Computed values

Crystal & Space group & System & measured & Theory & Remark & Result \\
\hline
NaLiTl2I4 & P2/m & - & - & r²SCAN shifted to the HSE06 gap+SOC & - & refractive index n along [010] at λ = 589 nm 2.32; refractive index at 589 nm for light polarized along a 2.32; refractive index along c* at a wavelength of 589 nm 2.48 \\
AgF$_{11}$PdZr$_{2}$ & #12 & - & - & DFT-HSE06 & - & theoretical minimum direct band gap 3.16 eV \\
O$_{2}$Si & #14 & (001) in-plane biaxial strain of -0.8% & unstrained O2Si (P42/mnm): highest zone-centre phonon 966.2 cm⁻¹ (Raman) & DFT-PBEsol & without LO-TO splitting & maximum zone-center phonon frequency (no LO-TO splitting) 1183 cm^-1 \\
wurtzite GaN & P63mc & Li on Ga's site next to interstitial Be & - & DFT-r2SCAN & Li_Ga–Be_i can rearrange into a lower defect & pair binding energy ($\mathrm{Li_{Ga}}^{-1}$ + $\mathrm{Be_{i}}^{+2}$ → ($\mathrm{Li_{Ga}}$-$\mathrm{Be_{i}}$)$^{+1}$, positive if bound) 3.06 eV \\
Mg(H$_{2}$PO$_{4}$)$_{2}$·2H$_{2}$O & #14 & free carriers (electrons) & - & r²SCAN+SOC & - & thermoelectric power at 600 K and a carrier density of 1e+18 cm⁻³ -494 μV/K; thermoelectric power at 600 K and a carrier density of 1e+19 cm⁻³ -298 μV/K; thermoelectric power at 600 K and a carrier density of 1e+20 cm⁻³ -124 μV/K \\
N$_{6}$Nb$_{2}$Ta$_{3}$Ti & #155 & - & - & HSE03 & - & V/N 10 Å3/atom \\
AlGeNa & #129 & - & - & DFT-r2SCAN & - & threshold photon energy ħω_ib for interband absorption 0.43 eV; opaque-surface solar absorptance α$_{sol}$ 61 %; VLT (10 nm film) 34 %; spectral extent of optical hyperbolicity 0.07 eV; average interband contribution to Im(ε) in the 800–2500 nm range 1.8 \\
Ba$_{4}$Ga$_{3}$Rh & #25 & - & - & DFT-r2SCAN & - & principal EFG component V$_{zz}$ at the Rh site 5.67 ×10²¹ V/m²; (V$_{xx}$ − V$_{yy}$)/V$_{zz}$ at the Rh site 0.12 \\